{"formula": "wurtzite GaN", "case": "titanium on the gallium site (Ti(Ga)), site fraction 1/24", "xc": "HSE06", "remark": "doubtful: it includes the strain energy of another functional's geometry", "ΔE_sub [eV]": -0.75}
{"formula": "tetragonal Sc₄SiGeO₁₀", "sg": "I4̄m2, No. 119", "case": "strained +1.5% in shear between [110] and [001]", "xc": "RS-DDH", "calculated minimum direct band gap [eV]": 5.441}
{"formula": "orthorhombic Ca₂IrSi", "sg": "Amm2, No. 38", "xc": "r²SCAN", "density of states at the Fermi level with spin-orbit coupling [per eV per atom]": 0.44, "SOC-corrected cohesive energy [eV/atom]": 4.43}
{"formula": "tetragonal RbLiCdSe₂", "sg": "I4̄m2, No. 119", "xc": "PBEsol", "C33 [GPa]": 38.00, "C44 [GPa]": 8.41, "Voigt-Reuss-Hill Poisson ratio ν_VRH": 0.273, "v_L (polycrystal) [km/s]": 3.012, "S-wave velocity of the polycrystalline material [km/s]": 1.684, "θ_D^el [K]": 188.0}
{"formula": "tetragonal ScHfP₂", "sg": "P4/mmm, No. 123", "xc": "PBEsol", "B_0 [GPa]": 130}
{"formula": "SnSe2 on HfNCl", "xc": "r2SCAN+rVV10", "interlayer binding energy [meV Å⁻²]": 12.25, "vdW gap width [angstrom]": 3.501, "interface dipole (ID) [eV]": 0.055}
{"formula": "orthorhombic Ti₃CrIr₂", "sg": "Cmmm, No. 65", "case": "Mössbauer signal from 193Ir nuclei", "xc": "r²SCAN", "Ir IS vs. Ir metal [mm/s]": 1.54}
{"formula": "Ge3Sb2S6", "sg": "R3m", "xc": "r2SCAN+rVV10", "minimum optical phonon frequency ω_min at the Γ point (imaginary modes negative) [cm^-1]": 31.59}
{"formula": "cubic LiBa₄B₃N₆", "sg": "Im3̄m, No. 229", "xc": "HSE06", "theoretical density [g cm⁻³]": 4.633, "⟨d_NN⟩ [angstrom]": 1.860, "lattice constant a [angstrom]": 7.842, "average distance between Ba and its 6 nearest neighbours [angstrom]": 2.840, "lab value": "density 4.564 g/cm³ (cubic, X-ray density), a = 7.88 Å (powder, X-ray diffraction)"}
{"formula": "tetragonal Ti₅ZnAl₂", "sg": "I4/mmm, No. 139", "xc": "r²SCAN", "EFG V_zz (Zn) [×10²¹ V/m²]": 0.71, "EFG asymmetry parameter η at the Zn site": 0.00, "absolute value of the nuclear quadrupole coupling constant of zinc [MHz]": 2.08, "max. NQR freq. (Zn) [MHz]": 0.624, "EFG V_zz (Al) [×10²¹ V/m²]": -1.88, "EFG asymmetry parameter η at the Al site": 0.00}
{"formula": "6H-Ba₃YRu₂O₉", "xc": "r²SCAN", "remark": "without LO-TO splitting", "highest Γ-point phonon frequency [cm^-1]": 792}
{"formula": "monoclinic Li₂Al₂Se₃Te", "sg": "C2, No. 5", "xc": "r²SCAN", "calculated E_g [eV]": 3.14}
{"formula": "orthorhombic YbNiAl₂", "sg": "Cmcm, No. 63", "xc": "r²SCAN", "3p-projected electron count per Al site in the occupied bands": 2.2, "occupied Al 3p band center relative to the Fermi level [eV]": -2.90}
{"formula": "Ba2Zn3", "sg": "Cmcm", "xc": "r²SCAN", "L* value": 84, "a*": 0.00, "CIE 1976 b* coordinate": 19, "CIELAB chroma C*": 19}
{"formula": "PdGa on a ZnO(101̄0) substrate", "xc": "r²SCAN", "interface energy [J m⁻²]": 1.10}
{"formula": "orthorhombic HRhS₂", "sg": "Pmn2₁, No. 31", "case": "2D sheet, 3-layer-thick film", "xc": "TPSS", "CBM depth below vacuum [eV]": 4.76}
{"formula": "PbTiO3", "sg": "P21/m", "case": "+1.5% biaxial strain in the (100) plane", "xc": "DD-PBE0+SOC", "calculated minimum direct band gap [eV]": 4.251}
{"formula": "Cd2SeS", "sg": "P-4m2", "xc": "r2SCAN + SOC", "Seebeck coefficient at zero doping and 900 K with 1/τ(E) ∝ DOS(E) [uV/K]": -656}
{"formula": "trigonal TiN₂O₆F₂", "sg": "P3̄, No. 147", "xc": "r²SCAN", "ε_∞ (isotropic average)": 3.572, "directionally averaged long-wavelength refractive index": 1.890, "extraordinary minus ordinary refractive index": -0.305}
{"formula": "tetragonal SrMg₂Sn₂", "sg": "I4/mmm, No. 139", "case": "+2.4% uniaxial deformation along [110], cell otherwise fixed", "xc": "PBEsol", "minimum optical phonon frequency ω_min at the Γ point (imaginary modes negative) [cm^-1]": 36.77}
{"formula": "cubic Th₂U₂N₇", "sg": "Fd3̄m, No. 227", "xc": "r²SCAN", "real part of the dielectric function at 633 nm": 10, "imaginary part of the dielectric function at 633 nm": 1.6}
{"formula": "orthorhombic Hf₃CSb", "sg": "Cmcm, No. 63", "xc": "r²SCAN", "5p-projected electron count per Sb site in the occupied bands": 3.6, "occupied Sb 5p band center relative to the Fermi level [eV]": -4.03}
{"formula": "C12H8CoN10", "sg": "C2/m", "xc": "r2SCAN+rVV10", "magnetization [T]": 0.033}
{"formula": "monoclinic Li₂TiO₃", "case": "(001) slab, top layer half a layer of Li, then 3 O, from the bulk band edges", "xc": "r²SCAN", "CBM depth below vacuum [eV]": 0.72}